Computed values

r2SCAN+rVV10 predicts that Sc5Te4 in I4/m has a mean Bader atomic volume of scandium of 14.5 Å³ and a mean Bader atomic volume of tellurium of 42.0 Å³. r2SCAN-L gives SbAs in R3m, no. 160 a volume per atom of 27.9 Å³ per atom. Experimentally, SbAs (R-3m) has a volume of 25.35 Å³/atom (diffraction). HSE06 predicts that WAlSe4 in C2/m has a minimum optical phonon frequency ω_min at the Γ point (imaginary modes negative) of 55.79 cm-1. r2SCAN predicts that a Cs₂AgInCl₆ double perovskite(311) slab has a surface energy per unit area of 0.27 J/m2. rMS-RPBEl predicts that RuCo₃Ni₂ in P3m1, no. 156 has a volume per atom of 11.3 Å³ per atom. PBEsol gives TaNbCu₃In₃ in P4mm, no. 99 an average DOS within approximately ±0.2 eV of the Fermi level of 0.505 states/eV per atom, an isotropic shear modulus μ (Hill approximation) of 49.67 GPa, an isotropic Young's modulus in the Voigt–Reuss–Hill (VRH) scheme of 131.6 GPa, a c11 of 191.0 GPa, a c12 of 86.89 GPa and a c13 of 99.57 GPa. r2SCAN+SOC predicts that SrV₂O₆ in P-31m, no. 162 has a thermopower S (undoped, a direction, 900 K) of -621 μV/K and a Sc (undoped, 900 K) of 1277 μV/K. HSE06 predicts that Ba₂MgP₂ in Cmc2₁, no. 36 has a computed Eg (direct) of 1.808 eV.